Simulation summary

formula	symmetry	system	observed	theory	remark	result
GaAgSeS	Cc	-	-	DFT-r2SCAN	-	largest Pockels coefficient 4.42 pm/V; largest n3r 83.6 pm/V; largest n3r over the permittivity along the field 8.37 pm/V
Zn3CdSeTe3	R3m	P = 4 GPa	-	BEEF-vdW	-	theoretical smallest direct gap 1.014 eV
TlP15	P-1	-	-	r²SCAN+rVV10	-	field gradient Vzz (Tl) -9.13 ×10²¹ V/m²; field gradient's asymmetry (Tl) 0.41
amorphous Hf2Si2O5N2	-	interstitial Ag	-	DFT-HSE06	this method missed its lab check in oxides; a learned potential made the glass	standard deviation over sites of the vertical level above valence band (charge 0 to +1) 0.39 eV; standard deviation over sites of the vertical level above valence band (charge 0 to -1) 0.09 eV; standard deviation over sites of the vertical level above valence band (charge -1 to 0) 0.51 eV
zinc-blende ZnS	F-43m	O on S's site, in the growth that favours it most	-	r²SCAN with HSE06 band edges	-	formation energy with Fermi level in mid gap 0.65 eV
ZnO	-	Zn vacancy (V_Zn)	-	DFT-HSE06	shallow levels aren't counted	highest stable charge 1 e; lowest stable charge -2 e
USb2S6	C2/m	-	-	r²SCAN+rVV10	-	hole density of states mass 9.0 m_e; effective density of valence states at 300 K 6.7e+20 per cm³; distance to the next valence band 0.10 eV
RbNaMgSb	P4/nmm	-	-	DFT-r2SCAN	-	volume 35.9 Å³/atom
monoclinic BiVO4 (010) covered by trigonal La2O3 (01-11), coincidence cell 3	-	-	-	r²SCAN+rVV10	-	work of separation 1.08 J/m²; shortest distance across 2.08 Å; interface dipole -1.66 eV
Pd2CuAu4	C2/m	-	-	DFT-r2SCAN	metallic, and in good metals electrons carry most of the heat	bulk over shear modulus 4.62; longitudinal sound speed 3.65 km/s; transverse sound speed 1.50 km/s; mean sound speed 1.70 km/s; Debye temperature 201 K; minimum lattice thermal conductivity 0.58 W/(m K)
spinel MgY2S4	Fd-3m	Mg vacancy (V_Mg), at the allowed chemical potentials that minimize its formation energy	-	r²SCAN with HSE06 band edges	-	formation energy with Fermi level at valence band top (charge +3) 0.84 eV; formation energy with Fermi level at valence band top (charge +2) 1.14 eV; formation energy with Fermi level at valence band top (charge -2) 4.38 eV
RuCoSe4	P2_1/c	-	-	r²SCAN+SOC	-	spin magnetisation 0.11 T
SiTe2	Ibam	biaxially strained by +1.5% in the (001) plane, cell otherwise fixed	-	r²SCAN+D3(BJ)	without LO-TO splitting	top optical phonon 414 cm-1
NiPdPtAu	P4mm	-	-	DFT-r2SCAN	-	sizes of spin moments (with spin-orbit coupling, Ni) 1.09 μB; sizes of spin moments (with spin-orbit coupling, Pd) 0.25 μB; sizes of spin moments (with spin-orbit coupling, Pt) 0.30 μB; net spin moment (with spin-orbit coupling) 1.56 μB per formula unit
Mg2ZnGa5	Cmmm	-	-	DFT-HSE06	-	volume 18.0 Å³/atom
CsKH2	R3m	-	-	PBEsol+D4	-	volume 24.7 Å³/atom
MgNdSi2	I4_1/amd	-	-	DFT-r2SCAN	-	interband ε2 (0.5 eV) 57; interband ε2 (0.75 eV) 33; interband ε2 (1 eV) 28; interband ε2 (1.25 eV) 27; interband ε2 (1.5 eV) 23; interband ε2 (2 eV) 21
ZrTa2C2	Immm	-	-	DFT-r2SCAN	-	net moment 0.00 μB/atom
2H-WSe2	-	hole carriers	-	r²SCAN+SOC	The undoped crystal's own electrons and holes change the coefficient by 10 μV/K or more up to 10¹⁸ per cm³ at 900 K, and the second set's often at heavier doping and lower temperature too. Those values hang on the gap, and on giving electrons and holes the same relaxation time. r2SCAN usually makes a gap too narrow. HSE06 gives these bands a gap of 1.40 eV	highest power factor over relaxation time (with a coefficient of at least 100 microvolt per K, 300 K) 10 ×10¹⁰ W/(m K² s)
TiSc2O5	Cmc2_1	-	-	DFT-HSE06	-	theoretical least direct gap 5.03 eV
HgCaC4N4S4	I-4	-	-	DFT-PBEsol	-	lowest optical phonon at the zone centre (negative if imaginary) -42.24 cm⁻¹; mean electronic relative permittivity 3.582; long-wavelength refractive index (mean over directions) 1.893; birefringence (extraordinary less ordinary index) -0.205
AlAg2Mg4	R-3m	-	-	DFT-r2SCAN	-	reflectance (450 nm) 77 %; reflectance (550 nm) 79 %; reflectance (633 nm) 75 %; reflectance (650 nm) 73 %
MgSrS2O8	R-3	+3% isotropic strain within the (0001) plane	-	DFT-PBEsol	-	volume 12.1 Å³/atom
tetragonal zircon VBiO4	I4_1/amd	under uniaxial strain of +1.5% in the [001] direction	unstrained VBiO4 (C2/c): thermal conductivity = 1.74 W/(m K) (polycrystal, 96% dense, 295 K, laser flash diffusivity with DSC heat capacity)	DFT-PBEsol	-	lowest optical phonon at the zone centre (negative if imaginary) 64.89 cm⁻¹; mean lattice thermal conductivity at 300 K 2.067 W/(m K); lattice thermal conductivity across the c axis at 300 K 1.832 W/(m K); lattice thermal conductivity along the c axis at 300 K 2.535 W/(m K); mean lattice thermal conductivity at 300 K with a single isotope of each element 2.067 W/(m K)
MnLiFrS2	I-4m2	-	-	r²SCAN+rVV10	-	net moment 0.00 μB/atom
Ba4Hf3O10	I4/mmm	interstitial H	-	DFT-HSE06	-	transition level above valence band (+1/-1) 3.33 eV; transition level below conduction band (+1/-1) 1.85 eV
Sr2Ca2SbBiO	I4mm	-	-	DFT-PBEsol	-	lowest optical phonon at the zone centre (negative if imaginary) 63.17 cm⁻¹
Pu4KBr8	R-3m	-	-	r²SCAN+rVV10	-	energy above hull 26 meV/atom; cohesive energy 3.87 eV/atom; density 6.31 g/cm³; formation energy with spin-orbit coupling -1.687 eV/atom
Sn2ZnY	P4/nmm	-	-	PBEsol+SOC	-	plasma energy 4.9 eV; root mean square Fermi speed 0.72 ×10⁶ m/s; states of both spins at Fermi level 0.40 per eV per atom; electron phonon coupling lambda 0.67; transport electron phonon coupling 0.69; phonon energy below which half of the transport coupling lies 7.3 meV
C19H14N4OS	P-1	-	-	r²SCAN+rVV10	-	energy above hull 245 meV/atom; cohesive energy 5.24 eV/atom; density 1.50 g/cm³
SnCr4Se8	R-3m	-	-	DFT-r2SCAN	-	mean on site force constant (Cr) 125 N/m; mean on site force constant (Sn) 64 N/m; mean on site force constant (Se) 98 N/m
AgYBaSe2S	Cmcm	-	-	r²SCAN+rVV10	-	energy above hull 0.0 meV/atom; cohesive energy 4.90 eV/atom; density 5.67 g/cm³